According to r²SCAN+D3(BJ), ScVO4 (Cmcm) (remark: without LO-TO splitting) has a highest-frequency Γ mode without LO–TO splitting of 943 cm-1. When ScVO4 (I41/a) is measured, the highest zone-centre phonon is 826.1 cm⁻¹ (powder, Raman). At the rVV10 level, C18H10F2N2O4 (P-1) (remark: without LO-TO splitting) shows a highest-frequency Γ mode without LO–TO splitting of 3162 cm-1. According to PET-OMAD-S+D3(BJ) (machine-learned potential), Cu₂HgCl₂Br₂ (No. 5) (remark: without LO-TO splitting) has a highest-frequency Γ mode without LO–TO splitting of 260 cm-1. According to r²SCAN, Zr₃O (No. 182) (remark: without LO-TO splitting) has a highest-frequency Γ mode without LO–TO splitting of 425 cm-1.